Calculations on Sc2Co4GaGe3 in P-4m2 with r2SCAN yield an elastic shear modulus of 35.9 GPa, a modulus of elasticity of 99.2 GPa, a Poisson ratio (ν) of 0.38, a theoretical density of 7.00 g/cm3, a bulk modulus of elasticity of 138 GPa and an A_U of 1.4.
With r2SCAN, we obtain for Li3VO4 in Pmn2_1 a V/N of 10.5 Å^3/atom. As measured, it has a volume of 10.65 Å³/atom (diffraction).
Calculations on NH4CuWSe4 in P1 with r²SCAN+rVV10 yield a calculated bandgap energy of 1.20 eV.
With r²SCAN + SOC, we obtain for Hf2Ni2GaSb in I-42d a VB split-off energy of 0.10 eV, a magnitude of the valence-band spin splitting of 0.00 meV, a valence-band spin-splitting coefficient α of 0.07 eV Å and a conduction-band spin splitting of 0.00 meV.
Calculations on MgZn3O4 in Pmn2_1 (T/K = 600) with r2SCAN yield a heat-carrier mean free path (median) of 55 nm, a median group velocity of heat-carrying phonons of 2.8 km s⁻¹ and a median phonon scattering time for heat-carrying modes of 18 ps.
Calculations on NbPtAu in Cmcm with r2SCAN (remark: metallic, and in good metals electrons carry most of the heat) yield a bulk modulus divided by modulus of rigidity of 2.74, a speed of sound (longitudinal) of 4.50 km s⁻¹, a transverse wave speed c_T of 2.23 km s⁻¹, a mean acoustic wave velocity of 2.50 km s⁻¹, a Debye temperature T_D of 293 K and a minimal lattice thermal conductivity (k_min) of 0.77 W/(m K).
Calculations on Fe4Rh3Ir in Pmmm with r2SCAN yield a Fe 3d orbital occupancy per atom of 6.4, a barycentre of the filled part of the Fe 3d band referenced to the Fermi energy of -4.04 eV, a Rh 4d orbital occupancy per atom of 8.4, a barycentre of the filled part of the Rh 4d band referenced to the Fermi energy of -3.34 eV, an Ir 5d orbital occupancy per atom of 8.1 and a barycentre of the filled part of the Ir 5d band referenced to the Fermi energy of -3.52 eV.
Calculations on Tb3FeAlS7 in P6_3 with r2SCAN (remark: without LO-TO splitting) yield a top zone-centre optical mode of 484 1/cm.
Calculations on Ge3Sb4O12 in I-43d with r2SCAN yield a size of the Sb NMR quadrupolar coupling C_Q of 482 MHz, a highest zero-field quadrupole resonance frequency of the Sb nuclei of 145 MHz, a V_zz(O) of 11.2 ×10²¹ V/m², a η of the EFG at O of 0.58, a size of the O NMR quadrupolar coupling C_Q of 6.92 MHz and a highest zero-field quadrupole resonance frequency of the O nuclei of 1.96 MHz.
Calculations on the point defect Ga_{Ge} in Ge2SeS in Pmc2_1 (Wyckoff site 2b, x = 0.5, y = 0.36, z = 0.25) with r²SCAN+rVV10 with HSE06 band edges yield a photoluminescence linewidth at room temperature for recombination of a conduction-band electron with the defect in charge state 0 of 0.37 eV.
Calculations on Y2Pd2In3 in C2/m with r2SCAN yield a mean atoms-in-molecules (AIM) charge on Y of 1.65 e, a mean atoms-in-molecules (AIM) charge on Pd of -1.30 e and a mean atoms-in-molecules (AIM) charge on In of -0.23 e.
With HSE06, we obtain for GaAlAsP in R3m (temperature: 300) a κ_L,c (300 K, BTE, HSE06) of 46.88 W/(m K).
Calculations on SrLiP in P-6m2 with HSE06 yield a bulk modulus K of 46 GPa.
With r²SCAN+rVV10, we obtain for Sn2Se3S in P-1 an elastic tensor component C24 of -0.2 GPa, an elastic tensor component C25 of 8.1 GPa, an elastic tensor component C26 of 0.4 GPa, an elastic tensor component C34 of -0.1 GPa, an elastic tensor component C35 of 23.3 GPa and an elastic tensor component C36 of 0.3 GPa.
With r²SCAN+rVV10, we obtain for MoTe2 in P-6m2 an electron effective mass m* of 0.63 mₑ.
With r2SCAN, we obtain for ZnBe5O6 in P31m a heat of formation of -2.71 eV per atom.
With r2SCAN, we obtain for Pr3NiSi3 in Imm2 a theoretical density of 5.90 g/cm3, an E_compound − E_competing phases of 21 meV per atom and a density of states at the Fermi level of 0.60 per eV per atom.
With r2SCAN, we obtain for YPd4In3 in P4/mmm a mean imaginary part of the interband dielectric function from 800 to 2500 nm of 17.
With r²SCAN+rVV10, we obtain for CaZnAsCl in R-3m a Zn 3d orbital occupancy per atom of 10, a VBM-referenced center of mass of the occupied Zn 3d partial DOS of -7.19 eV, an As 4s orbital occupancy per atom of 1.8, a VBM-referenced center of mass of the occupied As 4s partial DOS of -10.87 eV, an As 4p orbital occupancy per atom of 4.8 and a VBM-referenced center of mass of the occupied As 4p partial DOS of -2.57 eV.
With r2SCAN, we obtain for Fe6Rh3N in R-3m a mean atoms-in-molecules (AIM) charge on Fe of 0.56 e, a mean atoms-in-molecules (AIM) charge on Rh of -0.63 e and a mean atoms-in-molecules (AIM) charge on N of -1.47 e.
With r2SCAN, we obtain for YSc2Ir in Cmcm a N(E_F) including spin-orbit coupling of 1.17 per eV per atom and a spin-orbit-corrected cohesive energy E_coh of 5.23 eV per atom.
With HSE06, we obtain for Sc4Ag2HgAl in C2/m a V/N of 20.5 Å^3/atom.
With r²SCAN+rVV10, we obtain for a neutral Al vacancy in antiperovskite La3AlN in Pm-3m (Al-rich) a ΔE_f of 2.98 eV.
Calculations on MgRh6SiSb3 in P-6m2 with r2SCAN yield a N(E_F) including spin-orbit coupling of 0.37 per eV per atom.